1. (110)-oriented Hf2MoPtSi2 surface (space group Pmc2_1), 10.1 Å thick layer: r²SCAN surface energy 2.49 J/m²
2. KPb2(CO3)2F (space group P6_3/mmc): r2SCAN+rVV10 volume 13.8 Å³ per atom; vs experiment: volume = 14.12 Å³/atom (296 K, diffraction)
3. ilmenite-type ZnMnO3: PBEsol largest spin moment on one atom 2.530 μB
4. C2H18N8O8P2 (space group P-1), electrons: HSE06 with spin–orbit coupling Seebeck coefficient at 600 K (doping 1e+18 per cm³) -586 μV/K, Seebeck coefficient at 600 K (doping 1e+19 per cm³) -390 μV/K, Seebeck coefficient at 600 K (doping 1e+20 per cm³) -207 μV/K, Seebeck coefficient at 600 K (doping 1e+21 per cm³) -84 μV/K
5. cubic C(110)/cubic NbFeSb(110) interface: r2SCAN+rVV10 shortest distance across 2.10 Å
6. AlCoIrNi (space group Pmmm): PBEsol bulk modulus 216 GPa
7. TlSmGeS4 (space group P21/m): r2SCAN+rVV10 electron mass (along b) 0.52 m_e, electron mass (at 17° from a) 0.55 m_e, electron mass (at 17° from the normal to the ab plane) 1.6 m_e
8. Nb2Co3Pt4 (space group C2/m): r²SCAN nearest neighbours (Co–Co) 2.49 Å, nearest neighbours (Co–Pt) 2.62 Å, nearest neighbours (Nb–Co) 2.68 Å